Calculated properties

When SrLa3Co (space group Cmmm, No. 65) is calculated with DFT-r2SCAN, the plasma frequency is 2.29 eV, the rms Fermi velocity is 2.24 ×10⁵ m/s, the resistivity times mean free path is 23.2 ×10⁻¹⁶ Ω m², the lowest plasma frequency is 2.24 eV, the highest plasma frequency is 2.32 eV and the resistivity times mean free path along best axis is 21.0 ×10⁻¹⁶ Ω m². We ran DFT-r2SCAN on KCd4P3 (space group R-3m) and found that its volume is 24.5 Å³/atom. Measurements on it find a volume of 24.20 Å³/atom (200 K, diffraction). When LaRhBi2 (space group I4/mmm) is calculated with r²SCAN+rVV10, the interband ε2 (3 eV) is 10 and the interband ε2 (5 eV) is 8.5. We ran DFT-PBEsol on Ni3IrCo4 (space group C222) (remark: doubtful: it relaxed to a cell whose proportions differ from the given one's by over 8%) and found that its energy of mixing from IrCo and NiCo in the I41/amd structure is 18.43 meV/atom, its Poisson's ratio (Hill average) is 0.283, its longitudinal speed of sound in a polycrystal is 5.958 km/s, its transverse speed of sound in a polycrystal is 3.275 km/s and its elastic Debye temperature is 489.5 K.